Computed values

When the FeO$_6$TaZr (110) surface (P4$_2$nm, #102) is calculated with r2SCAN+U, the surface ionization energy is 7.31 eV.
We ran HSE06 hybrid DFT on the N$_6$Zn (20$\bar{1}$) surface (C2, #5) (outermost layer a half-occupied layer of N, subsurface N, from the bulk band edges) and found that its surface ionization energy is 7.45 eV.
When the fergusonite LuNbO$_4$ (110) surface (C2/c, #15) (outermost layer LuO, subsurface O, from the bulk band edges) is calculated with r2SCAN meta-GGA, the surface ionization energy is 5.91 eV.
We ran HSE06 hybrid DFT on the orthorhombic O$_3$SnSr (010) surface (Pnma, #62) (outermost layer O, subsurface Sn, from the bulk band edges) and found that its surface ionization energy is 6.89 eV. Measurements on O3SnSr (Pnma) find a surface ionisation energy of 7.923 eV (film, 11 nm, in situ UPS).
When the (010) surface of MgNi2O3 (Immm) (ending in MgNi2O3 over MgNi2O3, from the bulk band edges) is calculated with HSE06 hybrid DFT, the surface ionization energy is 5.75 eV.
When the columbite CoNb$_2$O$_6$ (100) surface (outermost layer a half-occupied layer of Co, subsurface O, from the bulk band edges) is calculated with HSE06 hybrid DFT, the surface ionization energy is 5.83 eV.
We ran HSE06 hybrid DFT on the Ag$_2$BiPSr$_2$ (11$\bar{2}$0) surface (P3m1, #156) (film 6.9 angstroms in thickness) and found that its surface ionization energy is 4.23 eV.
When AlS3O9Cl3 (10-10) (P-3, trigonal) is calculated with r2SCAN+rVV10, the surface ionization energy is 8.74 eV.
When the Ba$_3$P$_2$ (110) surface (Ia$\bar{3}$, #206) (outermost layer Ba$_2$P, subsurface Ba, from the bulk band edges) is calculated with HSE06 hybrid DFT, the surface ionization energy is 3.32 eV.
We ran r2SCAN meta-GGA on the pseudowollastonite-type BaGeO$_3$ (10$\bar{1}$) surface (C2/c, #15) and found that its surface ionization energy is 6.17 eV.
When the ordered Ga$_{0.75}$Al$_{0.25}$N (11$\bar{1}$) surface (Cm, #8) (outermost layer GaAlN$_2$, subsurface Ga$_2$N$_2$, from the bulk band edges) is calculated with HSE06 hybrid DFT, the surface ionization energy is 6.44 eV.
When the double perovskite Ca$_3$O$_6$Te (10$\bar{1}$) surface (outermost layer O, subsurface O, O and Ca, from the bulk band edges) is calculated with r2SCAN meta-GGA, the surface ionization energy is 6.61 eV.
When the Br$_3$LiSn (010) surface (P2$_1$/m, #11) (film 4.3 angstroms in thickness) is calculated with MS-PBEl, the surface ionization energy is 6.29 eV.
When the (100) surface of Tm(NO3)3 (P21/c) (ending in O over O and N, from the bulk band edges) is calculated with r2SCAN+rVV10 (remark: 4f levels left out), the surface ionization energy is 8.63 eV.
When the Cu$_2$Se$_2$Sr (11$\bar{2}$0) surface (P$\bar{3}$m1, #164) (film 8.2 angstroms in thickness) is calculated with N12, the surface ionization energy is 3.54 eV.
When the B$_2$Ba$_3$N$_4$ (011) surface (P2$_1$2$_1$2$_1$, #19) (outermost layer Ba, subsurface N, from the bulk band edges) is calculated with HSE06 hybrid DFT, the surface ionization energy is 2.80 eV.
We ran HSE06 hybrid DFT on the (103) surface of CuBS2 (I-42d) (ending in Cu over S, from the bulk band edges) and found that its surface ionization energy is 5.94 eV.
When the Ba$_2$SiTe$_4$ (10$\bar{1}$) surface (P2$_1$/m, #11) is calculated with r2SCAN meta-GGA, the surface ionization energy is 4.22 eV.
When the orthorhombic antiperovskite Ba$_3$GeO (010) surface (outermost layer a half-occupied layer of Ba, subsurface BaGe, from the bulk band edges) is calculated with HSE06 hybrid DFT, the surface ionization energy is 2.16 eV.
When the AlInLa$_4$O$_{20}$Ta$_4$Ti (001) surface (P$\bar{1}$, #2) is calculated with r2SCAN meta-GGA, the surface ionization energy is 6.72 eV.
We ran r2SCAN meta-GGA on the wurtzite-kesterite Cu$_2$S$_4$SiZn (010) surface and found that its surface ionization energy is 5.25 eV.
We ran HSE06 hybrid DFT on the PbSe (10$\bar{1}$0) surface (P6$_3$mc, #186) (outermost layer Se, subsurface 2 Pb, from the bulk band edges) and found that its surface ionization energy is 4.73 eV.
We ran rev-vdW-DF2 on a sheet of HISeZr (R3m, #160) (1L nanosheet) (remark: doubtful) and found that its surface ionization energy is 4.67 eV.
We ran LAK on a sheet of SnBiSbTe4 (P2/m) (1 layer) and found that its surface ionization energy is 4.81 eV.